Simulation summary

| Compound | Space group | System | Functional | Remark | Result | experimental value |
|---|---|---|---|---|---|---|
| Cl2F2RbSc | P4/mmm | - | Boltzmann equation in r2SCAN | - | average κ_L at 300 K (BTE, r2SCAN) 2.72 W/(m K) | - |
| 1T-LiS2Ti | P-3m1 | - | GGA-PBE | - | magnetic moment per atom 0.00 μB per atom | - |
| NNaO2 | Imm2 | -1% uniaxial strain along [010] | GGA-PBE | - | calculated electronic band gap 2.45 eV | unstrained NNaO2 (Imm2): optical gap 3.14 eV (single crystal, 298 K, approximate, optical absorption edge) |
| rhombohedral Al4C3 | R-3m | -2.4% biaxial strain in the (0001) plane | PET-OMat-S (machine-learned potential) | without LO-TO splitting | maximum zone-center phonon frequency (no LO-TO splitting) 820 1/cm | unstrained Al4C3 (R-3m): highest zone-centre phonon 864.4 cm⁻¹ (powder, Raman) |
| NbRuSi | F-43m | - | DFT-LDA | - | DOS within ~0.2 eV of E_F 1.181 states/eV per atom; mean carrier speed at the Fermi energy 3.298 10⁵ m/s; isotropic shear modulus μ (Hill approximation) 57.33 GPa; modulus of elasticity (Hill average) 157.4 GPa; elastic constant C11 264.2 GPa; elastic constant C12 177.9 GPa | - |
| MnFe2As | Fm-3m | - | r²SCAN | - | mass density 8.58 g/cm3; E_coh 3.76 eV per atom; DOS at the Fermi level 0.54 per eV per atom | - |
| Mg7Tb | Im-3m | - | GGA-PBE | - | volume 24.4 Å³ per atom | - |
| wurtzite AlP | - | - | DFT-LDA | - | harmonic average of the effective mass of holes over crystal directions 0.447 m₀ | - |
| TlCa2SbTe4 | R3m | - | r²SCAN | - | formation energy per atom -1.05 eV per atom | - |
| Cr3In5O12 | I213 | - | HSE | - | site magnetic moment (max.) 2.48 μ_B; magnetization 0.45 T; energy of the lowest non-ferromagnetic order relative to the ferromagnetic state 12 meV per magnetic atom | - |
| rock salt ClCu | - | - | r2SCAN+rVV10 | - | mass density 5.11 g/cm3; E_coh 3.19 eV per atom | ClCu (F-43m): density 4.15 g/cm³, cohesive energy 142.7 kcal/mol, or 3.094 eV per atom |
| Na2Zn(N3)4 | I-42m | - | HSE06, on the structure from r2SCAN, of the electrons alone, at long wavelengths | - | HSE06 birefringence 0.434; n_HSE06 1.590 | - |
| Fe5Ti | F-43m | - | r²SCAN | - | formation energy per atom -0.10 eV per atom | - |
| BrNSi | Pca21 | - | r2SCAN+rVV10 | - | formation energy per atom -1.15 eV per atom | - |
| BeIr2 | R-3m | - | optB86b-vdW | - | mass density 17.33 g/cm3; energy relative to competing phases 210 meV per atom; DOS at the Fermi level 0.60 per eV per atom | - |
| CoFeGaSi | F-43m | - | r²SCAN | - | incompressibility 197 GPa | - |
| tetragonal GaMn2Pt | I-4m2 | - | r²SCAN | - | site magnetic moment (max.) 3.87 μ_B; magnetization 0.02 T; absolute value of the spin polarization at E_F 4 %; energy of the lowest non-ferromagnetic order relative to the ferromagnetic state -173 meV per magnetic atom | - |
| 2H-BaCoO3 | - | double counting: following, kelvin: 600 | PBEsol+DMFT at 600 K, paramagnetic | - | paramagnetic DMFT band gap 0.0 eV; m*/m_band (DMFT) 2.6; γ_DMFT per f.u. 50.4 mJ/(mol K²); maximum persistent local magnetic moment along one axis in the paramagnetic state (DMFT) 0.9 μ_B; largest instantaneous local magnetic moment along one axis from DMFT 1.56 μ_B | - |
| CoNi3Si8 | Cmmm | - | DFT-LDA | - | DOS within ~0.4 eV of E_F 0.196 states/eV per atom | - |
| LiOTl | Pmmn | - | rev-vdW-DF2 | - | volume 16.9 Å³ per atom | - |
| Br8CaPb3 | R-3m | - | r2SCAN+rVV10 | - | minimum optical vibrational frequency 12 1/cm; maximum vibrational wavenumber 235 1/cm | - |
| rutile MnO2 | - | double counting: following, kelvin: 600 | PBEsol+DMFT at 600 K | - | proportion of states on the magnetic ions at that gap's poorer edge 55 % | - |
| InSe, doped with 10^17.55 cm⁻³ Cd, grown at 650 °C with anion share 1 and 10^0 bar of hydrogen, annealed at 400 °C | - | - | r2SCAN | - | common logarithm of the number of holes per cubic centimeter 17.41; base-10 logarithm of the compensating charge per cubic centimeter 14.86; base-10 logarithm of the equilibrium solubility in cm⁻³ 17.59; supersaturation in energy terms -0.00766 eV | - |
| AsBr2In3Te2 | P3m1 | - | r2SCAN+rVV10 | - | hole effective mass in the heaviest direction 14.57 m₀; energy separation between the highest and second-highest valence bands at the VBM k-point 0.00 eV; closest approach in energy of the next band to the lowest conduction band in the vicinity of the CBM 0.63 eV; smallest separation ΔE_min to the next band for near-edge hole states 0.00 eV; mean conduction-band effective mass parallel to the layers 0.10 m₀ | - |
| Ge3Si | P-4m2 | - | MS2 | - | formation energy per atom 0.03 eV per atom | - |
| N2SrTi | P4/nmm | - | PBEsol, Reuss's bound at 300 K | - | bulk modulus in the Reuss approximation at 300 K calculated with the PBEsol functional 124 GPa | - |
| BrIn | - | freestanding sheet | PW91 | - | IP 4.93 eV | - |
| B3P2Sb | Imm2 | - | PET-OMat-S (machine-learned potential) | - | volume 13.6 Å³ per atom | - |
| CdPbS2 | P-4m2 | - | DFT-LDA | - | harmonic average of the effective mass of holes over crystal directions 0.803 m₀ | - |
| InN3Sc2 | P-3m1 | - | optB88-vdW | - | volume 12.1 Å³ per atom | - |
| NiRuAl2 | P4/mmm | - | GGA-PBE | - | min. optical phonon freq. at Γ (imag. as negative) 158.1 1/cm | - |
| Fe2O6ReZn | R3 | - | r²SCAN | - | formation energy per atom -1.58 eV per atom | - |